Calculated properties

| Compound | Space group | Theory | Remark | Formation energy [eV atom⁻¹] | observed |
|---|---|---|---|---|---|
| orthorhombic AgMnVSe$_4$ | #74 | r²SCAN+rVV10 | - | -0.7 | - |
| hexagonal Ti$_6$PdSe$_2$ | #189 | DFT (r2SCAN) | - | -0.7 | - |
| cubic Rb$_2$SbBr$_6$ | #225 | r²SCAN+rVV10 | - | -1.3 | - |
| Ca6Zn2In | Immm | DFT (r2SCAN) | - | -0.3 | - |
| monoclinic Fe$_7$Co | #12 | DFT (r2SCAN) | - | -0.1 | - |
| orthorhombic MnSnSb$_2$O$_8$ | #65 | optB88-vdW | not the ground state; doubtful: it includes the strain energy of another functional's geometry | -1.5 | - |
| hexagonal Bi$_2$Ge$_3$O$_9$ | #176 | optB88-vdW | - | -1.7 | - |
| trigonal Cs$_2$RbNiBr$_6$ | #164 | r²SCAN+U+rVV10 | - | -1.3 | - |
| orthorhombic Zr$_2$MoN | #71 | DFT (r2SCAN) | - | -0.7 | - |
| B20-type RhGe | - | DFT (r2SCAN) | - | -0.5 | RhGe (Pnma): formation enthalpy = -110 kJ/mol (by direct synthesis calorimetry) |
| tetragonal NiPdCuAu | #119 | DFT (r2SCAN) | - | 0.0 | - |
| rhombohedral Al$_3$C$_2$N | #166 | DFT (r2SCAN) | - | -0.6 | - |